First-principles data

crystal, space group, method, result, expt.
tetragonal Nb₂FeNi₉, No. 123, DFT (r2SCAN), E_hull 78 meV per atom; atomisation energy per atom 5.10 eV atom⁻¹; total density of states (TDOS) at EF 0.85 per eV per atom; γ_band 24.1 mJ/(mol K²); crystal density 9.12 g/cm³, -
orthorhombic BaTi₃Bi₄, No. 69, r2SCAN+rVV10, E_hull 0.0 meV per atom; atomisation energy per atom 3.94 eV atom⁻¹; total density of states (TDOS) at EF 0.34 per eV per atom; γ_band 6.32 mJ/(mol K²); crystal density 8.89 g/cm³; formation energy E_f calculated with spin–orbit coupling (SOC) -0.516 eV atom⁻¹, -
tetragonal AmNi₂GeP, No. 107, DFT (r2SCAN), E_hull 0.0 meV per atom; atomisation energy per atom 4.54 eV atom⁻¹; total density of states (TDOS) at EF 0.71 per eV per atom; γ_band 8.40 mJ/(mol K²); crystal density 9.95 g/cm³; formation energy E_f calculated with spin–orbit coupling (SOC) -0.789 eV atom⁻¹, -
rhombohedral K₃CePa₃Se₈, No. 166, r2SCAN+rVV10, E_hull 63 meV per atom; atomisation energy per atom 4.96 eV atom⁻¹; total density of states (TDOS) at EF 0.47 per eV per atom; γ_band 16.5 mJ/(mol K²); crystal density 5.57 g/cm³; formation energy E_f calculated with spin–orbit coupling (SOC) -1.665 eV atom⁻¹, -
LaSc2NiRh2Sn3, Amm2, DFT (r2SCAN), E_hull 94 meV per atom; atomisation energy per atom 4.91 eV atom⁻¹; total density of states (TDOS) at EF 0.45 per eV per atom; γ_band 9.45 mJ/(mol K²); crystal density 7.90 g/cm³; formation energy E_f calculated with spin–orbit coupling (SOC) -0.768 eV atom⁻¹, -
monoclinic Hf₄Ta₂Al₃C₃, No. 15, DFT (r2SCAN), E_hull 13 meV per atom; atomisation energy per atom 6.99 eV atom⁻¹; total density of states (TDOS) at EF 0.28 per eV per atom; γ_band 7.8 mJ/(mol K²); crystal density 10.56 g/cm³; formation energy E_f calculated with spin–orbit coupling (SOC) -0.742 eV atom⁻¹, -
BaAgAl3, I4mm, DFT (r2SCAN), E_hull 25 meV per atom; atomisation energy per atom 3.41 eV atom⁻¹; total density of states (TDOS) at EF 0.43 per eV per atom; γ_band 5.05 mJ/(mol K²); crystal density 4.61 g/cm³, -
hexagonal ScS, No. 194, DFT (r2SCAN), E_hull 0.0 meV per atom; atomisation energy per atom 5.61 eV atom⁻¹; total density of states (TDOS) at EF 0.39 per eV per atom; γ_band 1.86 mJ/(mol K²); crystal density 3.60 g/cm³, "ScS (Fm-3m): Sommerfeld coefficient 5.16 mJ/(mol K²) (below 9 K, from the specific heat, on a polycrystal), density 3.66 g/cm³ (x-ray)"
tetragonal GdNi₂Si₂, No. 139, DFT (r2SCAN), E_hull 0.0 meV per atom; atomisation energy per atom 5.37 eV atom⁻¹; total density of states (TDOS) at EF 0.64 per eV per atom; γ_band 7.60 mJ/(mol K²); crystal density 7.32 g/cm³, -
Ca2CuAu3Zn4, P-4m2, DFT (r2SCAN), E_hull 48 meV per atom; atomisation energy per atom 2.87 eV atom⁻¹; total density of states (TDOS) at EF 0.39 per eV per atom; γ_band 9.2 mJ/(mol K²); crystal density 8.63 g/cm³; formation energy E_f calculated with spin–orbit coupling (SOC) -0.465 eV atom⁻¹, -
monoclinic CuAuZn₄, No. 12, DFT (r2SCAN), E_hull 52 meV per atom; atomisation energy per atom 2.31 eV atom⁻¹; total density of states (TDOS) at EF 0.21 per eV per atom; γ_band 3.00 mJ/(mol K²); crystal density 10.29 g/cm³; formation energy E_f calculated with spin–orbit coupling (SOC) -0.118 eV atom⁻¹, -
tetragonal Nb₂PtAu, No. 139, DFT (r2SCAN), E_hull 56 meV per atom; atomisation energy per atom 5.88 eV atom⁻¹; total density of states (TDOS) at EF 0.60 per eV per atom; γ_band 5.64 mJ/(mol K²); crystal density 14.35 g/cm³; formation energy E_f calculated with spin–orbit coupling (SOC) -0.412 eV atom⁻¹, -
ZrVAg, P4/nmm, DFT (r2SCAN), E_hull 84 meV per atom; atomisation energy per atom 4.41 eV atom⁻¹; total density of states (TDOS) at EF 0.85 per eV per atom; γ_band 6.00 mJ/(mol K²); crystal density 7.65 g/cm³, -
Y8Ge5Se, I-4, DFT (r2SCAN), E_hull 57 meV per atom; atomisation energy per atom 5.02 eV atom⁻¹; total density of states (TDOS) at EF 0.58 per eV per atom; γ_band 19.0 mJ/(mol K²); crystal density 5.58 g/cm³, -
monoclinic Ca₃NiC₄, No. 12, DFT (r2SCAN), E_hull 64 meV per atom; atomisation energy per atom 5.37 eV atom⁻¹; total density of states (TDOS) at EF 0.38 per eV per atom; γ_band 7.20 mJ/(mol K²); crystal density 3.06 g/cm³, -
La4N3F, Cmmm, DFT (r2SCAN), E_hull 23 meV per atom; atomisation energy per atom 5.81 eV atom⁻¹; total density of states (TDOS) at EF 0.34 per eV per atom; γ_band 6.40 mJ/(mol K²); crystal density 7.00 g/cm³, -